We ran VASP (PBEsol with hybrid band edges) on CuI with 20% CuBr, doped with 10^16.5 cm⁻³ Zn, grown at 350 °C with anion share 0.81 and found that its log10 of the holes per cm³ is 18.93 and its log10 of the compensating charge per cm³ is 18.41.

When tetragonal CsBa2Nb3O10 (P4/mmm, tetragonal) is calculated with DFT-HSE06, the calculated band gap is 2.77 eV. Experiment gives it a band gap of 3.25 eV (powder, diffuse reflectance).

When cubic Fe9Co7 (Pm-3m, cubic) is calculated with DFT-r2SCAN, the largest atomic moment is 3.04 μB, the magnetisation is 2.46 T, the size of the spin polarisation at Fermi level is 27 % and the lead of parallel spins over the best other order is 116 meV per magnetic atom.

When rhombohedral CuInSe2 (R-3m, rhombohedral) is calculated with DFT-PBEsol, the lowest optical phonon at the zone centre (negative if imaginary) is 62.97 cm⁻¹.

We ran HSE06@PBE on rock-salt LiCl (Fm-3m) (+3.6% biaxial strain in the (001) plane) and found that its calculated smallest direct gap is 7.515 eV. Experimentally, unstrained LiCl (NaCl structure, Fm-3m) has a band gap of 9.4 eV.

When rhombohedral Tl3InCl4 (R-3m, rhombohedral) is calculated with r2SCAN+rVV10, the energy of formation is -1.15 eV/atom.

We ran VASP (PBEsol) on magnesium-doped Cu2O with a dopant concentration of 10^19.6 cm⁻³, annealed at 500 °C after growth at 650 °C, an anion share of 0.5 and a hydrogen partial pressure of 10^0 bar (remark: hydrogen from H2 or its compound with the anion, whichever gives it the lower chemical potential) and found that its log10 of the holes per cm³ is 20.23.

When hexagonal ScS (P63/mmc, hexagonal) is calculated with DFT-PBEsol, the energy of formation is -1.94 eV/atom. Experimentally, ScS (NaCl type, Fm-3m) has a formation enthalpy of -413 kJ/mol (298 K).

We ran PBE+D3(BJ) on a sheet of SiSSe (P3m1) (2 layers) and found that its cleavage energy is 0.39 J/m2.

We ran DFT-PBEsol on cubic BaCl2 (Fm-3m) and found that its lattice constant a is 7.223 Å, its density is 3.670 g/cm³, its mean distance to the nearest neighbour is 3.128 Å and its mean distance from Ba to its 8 nearest neighbours is 3.128 Å. Measurements on BaCl2 (Fm-3m) find a = 7.311 Å (fluorite). Measurements on BaCl2 (Pnma) find a density of 3.856 g/cm³ (297 K).

We ran r2SCAN+rVV10 on a (100)-oriented tetragonal CaNiGe3 surface (I4mm, tetragonal) (without spin polarization) and found that its surface energy is 0.98 J/m2.

When RuOsAl2 (Fm-3m) is calculated with DFT-r2SCAN, the density is 10.72 g/cm³, the energy above competing phases is 21 meV/atom, the cohesive energy is 5.98 eV/atom and the states at Fermi level is 0.69 per eV per atom.

We ran DFT-PBE on monoclinic Li2Ce2Cu8Al7 (C2/m, monoclinic) and found that its density is 5.54 g/cm³, its energy above competing phases is 18 meV/atom, its cohesive energy is 3.69 eV/atom and its states at Fermi level is 0.79 per eV per atom.

We ran DFT-PBEsol on cubic MgCNi3 (Pm-3m, cubic) ((001) biaxial strain, ε = -1.2%) and found that its resistivity times mean free path, ρλ (along c) is 10.78 10⁻¹⁶ Ω m², its energy relative to the unstrained cell is 3.843 meV/atom and its mean in-plane stress, positive in tension is -4.986 GPa.

When triclinic Ca4TiN4 (P-1, triclinic) is calculated with an independent-particle absorption spectrum (r2SCAN, shifted to HSE06's gap), the birefringence at 589 nm is 0.080, the refractive index at 589 nm is 2.52 and the calculated height of the onset of absorption above the band gap is 0.46 eV.

We ran HSEsol on tetragonal Cu2CdHfTe4 (I-42m, tetragonal) and found that its volume is 29.4 Å³/atom.

We ran DFT-PBEsol on D022 TiAl3 (I4/mmm, tetragonal) (-0.8% [001] uniaxial strain) and found that its volume is 15.5 Å³/atom.

When YPtAs (F-43m) is calculated with PET-OMAD-S (machine-learned potential), the longitudinal speed of sound in a polycrystal is 4.164 km/s, the transverse speed of sound in a polycrystal is 1.987 km/s and the elastic Debye temperature is 240.2 K.

When monoclinic Li4Cr2O5 (C2/m, monoclinic) is calculated with DFT-r2SCAN, the largest atomic moment is 2.39 μB, the magnetisation is 0.00 T and the lead of parallel spins over the best other order is -44 meV per magnetic atom.

We ran DFT-PBEsol on tetragonal W2Ta (I4/mmm, tetragonal) (in the unit cell of W2Mo) and found that its lowest optical phonon at the zone centre (negative if imaginary) is 174.1 cm⁻¹, its resistivity from phonons at 300 K (in the basal plane) is 2.795 μΩ cm, its resistivity from phonons at 300 K (along c) is 3.248 μΩ cm, its electron-phonon coupling constant λ is 0.147 and its electrons' mean free path at 300 K is 32.94 nm.

When orthorhombic PbPt2O4 (Pnma, orthorhombic) is calculated with DFT-r2SCAN, the energy of formation is -0.74 eV/atom.

We ran DD-r2SCANH with spin-orbit coupling on Lu3InGe4O14 (R-3m) and found that its calculated band gap is 5.48 eV.

We ran r2SCAN+U on TlBa2UO6 (Fm-3m) (no spin) and found that its density is 7.78 g/cm³ and its states at Fermi level is 0.884 per eV per atom.

We ran HSE06@PBE on tetragonal AlBAs2 (P-4m2, tetragonal) and found that its calculated band gap is 1.32 eV.

When Rb6ZnS4 (P63mc) is calculated with r2SCAN+rVV10, an upper bound, the depth of the polar well is 57.6 meV per atom and the barrier to reversing the polarisation is 57.6 meV per atom.

We ran DFT-r2SCAN on triclinic Li4MoO5 (P-1, triclinic) and found that its volume is 8.8 Å³/atom. In experiments on Li4MoO5 (P-1), the volume is 8.91 Å³/atom (diffraction).

We ran r2SCAN+U on monoclinic Li13Cr5O18 (C2/c, monoclinic) (remark: the magnetic order is undecided) and found that its largest atomic moment is 1.63 μB and its magnetisation is 0.27 T.

When ZnSe6 (C2) is calculated with DFT-r2SCAN, the energy of formation is -0.15 eV/atom.

We ran DFT-r2SCAN on LiTiGeBO6 (P1) and found that its density is 3.17 g/cm³ and its cohesive energy is 5.82 eV/atom.

When hexagonal GdIrSnH2 (P63/mmc, hexagonal) is calculated with DFT-r2SCAN, the density is 10.65 g/cm³, the cohesive energy is 4.45 eV/atom and the states at Fermi level is 0.40 per eV per atom.

We ran DFT-PBEsol on cubic TiO2 (Fm-3m, cubic) (remark: without LO-TO splitting) and found that its top optical phonon is 580 cm-1. Measurements on TiO2 (rutile, P42/mnm) find a highest zone-centre phonon of 826 cm⁻¹ (Raman).

When cubic Zn4B6O12S (I-43m, cubic) is calculated with r2SCAN+rVV10, the volume is 9.6 Å³/atom. Experiment gives it a volume of 9.68 Å³/atom (140 K, diffraction).